Crystal & Space group & System & experiment & Theory & Cell volume per atom [A^3/atom] \\
\hline
ordered In₀.₇₅Al₀.₂₅Sb & R3m & - & - & DFT (r2SCAN) & 33.7 \\
MgMn2O4 & P1 & - & MgMn2O4 (I41/amd): volume 10.88 Å³/atom (diffraction) & r2SCAN+U & 10.7 \\
BaIn₆Pb₂ & P4/mmm & - & - & hybrid DFT (HSE06) & 30.7 \\
MgNiSi₂O₆ & Pbca & - & - & r2SCAN+U & 10.4 \\
TiV₃Rh₂Pt₂ & Fmmm & - & - & DFT (r2SCAN) & 14.0 \\
LuBi₂O₄Cl & P4/mmm & - & volume 16.18 Å³/atom (diffraction) & MACE-MPA-0 (machine-learned potential) & 16.9 \\
InAsO₄ & Cmcm & - & - & TM & 12.9 \\
TeS₂ & C2 & biaxial ε∥ = +2.4%, (100) plane & - & r2SCAN+D3(BJ) & 27.3 \\
Ru₆GeSi₂ & P6̄2m & - & - & DFT (PBEsol) & 13.5 \\
CrSi & P2₁/c & - & CrSi (P213): volume 12.33 Å³/atom (diffraction) & MACE-MPA-0 (machine-learned potential) & 12.2 \\
MgNi₂O₃ & Immm & - & - & DFT (r2SCAN) & 9.1 \\
NaCaLuH₆ & P6̄ & biaxial ε∥ = +1.6%, (112̄0) plane & - & DFT (PBEsol) & 10.8 \\
W₃O₆(P₂O₇) & P2₁/m & - & W3O6(P2O7) (Pnma): volume 13.77 Å³/atom (diffraction) & r2SCAN+U & 13.9 \\
Mn₄C & Pm3̄m & - & - & DFT (r2SCAN) & 12.8 \\
YTiTa₂O₈ & P2 & - & - & DFT (r2SCAN) & 12.1 \\
Sr₄Ti₃O₁₀ & I4/mmm & biaxial ε∥ = -1%, (001) plane & - & DFT (PBEsol) & 12.3 \\
CrB-type NbB & - & biaxial ε∥ = +1.5%, (010) plane & unstrained NbB (Cmcm): volume 11.39 Å³/atom (diffraction) & OFR2 & 11.6 \\
rock-salt CaO & Fm-3m & +0.8% biaxial strain in the (111) plane & unstrained CaO (Fm-3m): volume 13.92 Å³/atom (298 K, diffraction) & N12 & 13.6 \\
Co₃CuAl₂ & P4mm & biaxial ε∥ = -3%, (001) plane & - & DFT (PBEsol) & 11.2 \\
BaSeO₄ & I4₁/amd & - & BaSeO4 (Pnma): volume 15.63 Å³/atom (293 K, diffraction) & DFT (r2SCAN) & 17.7 \\
wurtzite ZnSe & P6₃mc & uniaxial strain ε = +3% along [11̄00] & unstrained ZnSe (P63mc): volume 22.39 Å³/atom (diffraction) & PET-MAD-S 1.6 (machine-learned potential) & 23.1 \\
LaCo₂Ga₂ & P4/nmm & - & - & DFT (r2SCAN) & 17.9 \\
CoNiSi2 & Pmn21 & - & - & DFT (PBEsol) & 11.6 \\
Ba₅IrAu₂ & C2/c & - & - & DFT (r2SCAN) & 39.5 \\